First-principles data

Task: estimate the MN12-SX result for orthorhombic GaCsTe2 [Ama2] (+2.25% shear strain between [100] and [001]).
Answer: computed VBM–CBM gap 2.0 eV

Task: estimate the HSE result for monoclinic TiCu2Tl2Se4 [C2/m] (remark: doubtful).
Answer: computed VBM–CBM gap 0.4 eV

Q: What does GGA-PBEsol give for rhombohedral GaYSc6O12 [R-3]?
A: The computed VBM–CBM gap is 4.3 eV.

Task: estimate the an optimally tuned hybrid with spin-orbit coupling result for wurtsalt ZrZnN2.
Answer: computed VBM–CBM gap 3.1 eV

Q: What does HSE give for trigonal Al2SeO6 [P-31m]?
A: The computed VBM–CBM gap is 2.4 eV.

Q: What does HSE give for monoclinic ordered Cs0.4Li0.6Br [C2/m]?
A: The computed VBM–CBM gap is 5.7 eV.

Task: estimate the PBE0 result for rutile MgF2 [P42/mnm] (on the r2SCAN structure).
Answer: computed VBM–CBM gap 10.2 eV
As measured, it has a band gap of 12.4 eV (reflectance).

Q: What does HSE give for the (010) face of orthorhombic ordered Hg0.4Zn0.6S0.4Te0.6 [Imm2] (4.2 Å film)?
A: The computed VBM–CBM gap is 1.8 eV.

Task: estimate the HSE result for monoclinic SnHgCu2Te3S [Cm].
Answer: computed VBM–CBM gap 0.4 eV

Task: estimate the r²SCAN result for tetragonal SnHgCu2S4 [I-42m] (at 6 GPa) (remark: doubtful: the gap is so narrow that the bands may be crossed or inverted).
Answer: computed VBM–CBM gap 0.1 eV
When SnHgCu2S4 (I-42m) at ambient pressure is measured, the band gap is 0.83 eV (powder, UV/Vis/NIR diffuse reflectance).

Q: What does HSE give for orthorhombic NpAuNaSe3 [Cmcm]?
A: The computed VBM–CBM gap is 1.2 eV.

Q: What does HSE give for orthorhombic AlBa3Sb3 [Cmce]?
A: The computed VBM–CBM gap is 1.0 eV.

Q: What does rev-vdW-DF2 give for orthorhombic AgPtCa6 [Amm2]?
A: The computed VBM–CBM gap is 0.0 eV.

Q: What does HSE give for GaAlB2As3P [Pm]?
A: The computed VBM–CBM gap is 1.1 eV.

Q: What does r²SCAN give for rhombohedral Ni2NbHf [R-3m] (no spin)?
A: The computed VBM–CBM gap is 0.0 eV.

Task: estimate the HSE result for tetragonal LaNaK2F6 [I4/m] (+0.75% biaxial strain in the (001) plane).
Answer: computed VBM–CBM gap 8.2 eV

Task: estimate the G0W0 from r2SCAN result for cubic BAs (on the r2SCAN structure).
Answer: computed VBM–CBM gap 2.1 eV
Experiment gives it a band gap of 1.82 eV (zincblende).

Task: estimate the HSE result for orthorhombic WO2Cl2 [Pmc21].
Answer: computed VBM–CBM gap 3.2 eV
In experiments on WO2Cl2 (Cc), the band gap is 2.8 eV (UV-vis diffuse reflectance).

Task: estimate the HSE12s+SOC result for orthorhombic Au5CaSi2 [Immm].
Answer: computed VBM–CBM gap 0.0 eV

Q: What does HSEsol give for rock-salt BaO (at 8 GPa)?
A: The computed VBM–CBM gap is 2.9 eV.
In the lab, BaO (Fm-3m) at ambient pressure shows a band gap of 4.2 eV (single crystal).

Q: What does r²SCAN give for trigonal ScY3C2S2 [P3m1]?
A: The computed VBM–CBM gap is 0.3 eV.

Q: What does HSE give for tetragonal Zn2BaGeAs [I4mm]?
A: The computed VBM–CBM gap is 0.0 eV.

Q: What does HSE give for orthorhombic V4Eu3LaO16 [C222]?
A: The computed VBM–CBM gap is 3.3 eV.

Q: What does LDA give for CdZnSe2 [P-4m2] (-2% biaxial strain in the (001) plane)?
A: The computed VBM–CBM gap is 0.7 eV.
Experiment gives unstrained CdZnSe2 (alloy, F-43m) a band gap of 2.1 eV (experimental value quoted from Adachi's 2009 compilation).

Q: What does DD-r2SCANH with spin-orbit coupling give for rock-salt MgSe [Fm-3m]?
A: The computed VBM–CBM gap is 3.2 eV.
Experimentally, MgSe (zinc blende, F-43m) has a band gap of 4.05 eV (300 K).

Q: What does HSE06+D3 give for Mo4Se7S [R3m]?
A: The computed VBM–CBM gap is 1.5 eV.

Q: What does HSE give for trigonal Zn2Cu2Sr3As4 [P-3m1]?
A: The computed VBM–CBM gap is 0.5 eV.

Q: What does HSE give for Cd3(BO3)2 [Pnnm]?
A: The computed VBM–CBM gap is 3.2 eV.

Q: What does r²SCAN give for Ti6C3O2 [C2/m]?
A: The computed VBM–CBM gap is 0.0 eV.

Task: estimate the r²SCAN result for orthorhombic Ga5N2As3 [Imm2] (on the lattice of Ga5N2P3).
Answer: computed VBM–CBM gap 0.0 eV

Task: estimate the GAM result for a (100) film of SrCa2Zn2 (about 9 Å thick (on the ordered crystal's own axes)).
Answer: computed VBM–CBM gap 0.0 eV

Task: estimate the HSE result for the random-alloy phase of YxCa1−xTiO3 (x = 0.5) [Pnma].
Answer: computed VBM–CBM gap 1.2 eV